Computed values

Compound  Space group  Functional  Remark  Result  expt.
CsRbPdSe2  Imm2, no. 44  r2SCAN+rVV10  -  E_above_hull 8 meV/atom; cohesive energy Ec 3.34 eV atom⁻¹; ρ_calc 5.27 g cm⁻³  -
FrAuThTe3  Cmcm, no. 63  r2SCAN+rVV10  -  E_above_hull 0.0 meV/atom; ρ_calc 7.72 g cm⁻³; DFT+SOC formation energy -1.158 eV atom⁻¹  -
Au2TcBr6  C2/c, no. 15  r2SCAN+rVV10  -  E_above_hull 42 meV/atom; cohesive energy Ec 2.90 eV atom⁻¹; ρ_calc 6.19 g cm⁻³; DFT+SOC formation energy -0.307 eV atom⁻¹  -
BiCuF6  C2/m  r2SCAN+rVV10  -  E_above_hull 80 meV/atom; cohesive energy Ec 3.60 eV atom⁻¹; ρ_calc 6.54 g cm⁻³; DFT+SOC formation energy -2.028 eV atom⁻¹  -
CuAsCl  R-3m  r2SCAN+rVV10  -  E_above_hull 8 meV/atom; cohesive energy Ec 3.29 eV atom⁻¹; ρ_calc 4.66 g cm⁻³  -
C9H12CuN2O7  P-1, no. 2  r2SCAN+rVV10  -  E_above_hull 154 meV/atom; cohesive energy Ec 4.80 eV atom⁻¹; ρ_calc 1.89 g cm⁻³  -
Sr13Y6F43  R3, no. 146  r2SCAN meta-GGA  -  E_above_hull 14 meV/atom; cohesive energy Ec 5.70 eV atom⁻¹; ρ_calc 4.69 g cm⁻³  -
YBiRu2O7  Imma  r2SCAN meta-GGA  One compound that might be among its lowest competing phases, Bi15Ru16O55 (from the Materials Project, space group Cm, with 172 atoms in its primitive cell), went uncalculated, so the energy above the hull may be too low  E_above_hull 7 meV/atom  -
CsCeP2S6  P21/c, no. 14  r2SCAN+rVV10  One compound that might be among its lowest competing phases, Cs3Ce5P6S24 (structure by analogy, space group Cc, with 76 atoms in its primitive cell), went uncalculated, so the energy above the hull may be too low  E_above_hull 0.0 meV/atom  -
MgZnO2  R-3m  r2SCAN meta-GGA  -  E_above_hull 266 meV/atom; cohesive energy Ec 4.25 eV atom⁻¹; ρ_calc 4.19 g cm⁻³  -
Ag2HfBr6  R-3  r2SCAN+rVV10  -  E_above_hull 5 meV/atom; cohesive energy Ec 3.50 eV atom⁻¹; ρ_calc 5.79 g cm⁻³; DFT+SOC formation energy -1.055 eV atom⁻¹  -
K2PbCr2O8  R-3m  r2SCAN meta-GGA  -  E_above_hull 0.0 meV/atom; cohesive energy Ec 4.62 eV atom⁻¹; ρ_calc 4.40 g cm⁻³; DFT+SOC formation energy -1.958 eV atom⁻¹  -
brownmillerite Sr2Mn2O5  Ima2, no. 46  r2SCAN+U  -  E_above_hull 50 meV/atom; ρ_calc 5.04 g cm⁻³  -
Tl2Cu3(SeO3)4  P-1, no. 2  r2SCAN+U  -  E_above_hull 1 meV/atom; ρ_calc 5.66 g cm⁻³; DFT+SOC formation energy -0.892 eV atom⁻¹  -
CsCuGaF6  Imma  r2SCAN+U  -  E_above_hull 0.0 meV/atom; ρ_calc 4.63 g cm⁻³  -
C16H12Cl4N2O2  C2/c, no. 15  r2SCAN+rVV10  -  E_above_hull 300 meV/atom; cohesive energy Ec 4.94 eV atom⁻¹; ρ_calc 1.73 g cm⁻³  -
Pb2SnCl8  C2/m, no. 12  r2SCAN+rVV10  -  E_above_hull 32 meV/atom; cohesive energy Ec 3.14 eV atom⁻¹; ρ_calc 4.44 g cm⁻³; DFT+SOC formation energy -1.244 eV atom⁻¹  -
ε-indium monoselenide  -  r2SCAN+rVV10  -  E_above_hull 0.0 meV/atom; cohesive energy Ec 3.33 eV atom⁻¹; ρ_calc 5.47 g cm⁻³  InSe (rhombohedral, R3m): density = 5.59 g/cm³
calcium hexafluoroplatinate  C2/m, no. 12  r2SCAN meta-GGA  -  E_above_hull 10 meV/atom; cohesive energy Ec 4.21 eV atom⁻¹; ρ_calc 4.44 g cm⁻³; DFT+SOC formation energy -2.598 eV atom⁻¹  CaPtF6 (LiSbF6 type, R-3): density = 4.86 g/cm³ (powder)
Cs3Cu2Cl5  Pnma  r2SCAN+rVV10  -  E_above_hull 9 meV/atom; cohesive energy Ec 3.39 eV atom⁻¹; ρ_calc 3.81 g cm⁻³  -
Cs3Sr2PuO6  C2/m, no. 12  r2SCAN meta-GGA  -  E_above_hull 0.0 meV/atom; cohesive energy Ec 4.67 eV atom⁻¹; ρ_calc 6.30 g cm⁻³; DFT+SOC formation energy -2.544 eV atom⁻¹  -
TlAs4O6I  P6/mmm, no. 191  r2SCAN+rVV10  -  E_above_hull 0.0 meV/atom; cohesive energy Ec 3.97 eV atom⁻¹; ρ_calc 5.46 g cm⁻³; DFT+SOC formation energy -1.186 eV atom⁻¹  -
Cs2CuFeBr6  I4/mmm, no. 139  r2SCAN+U+rVV10  -  E_above_hull 48 meV/atom; ρ_calc 4.96 g cm⁻³  -
Cs2RbNpCl6  P21/c, no. 14  r2SCAN+U  -  E_above_hull 9 meV/atom; ρ_calc 3.48 g cm⁻³  -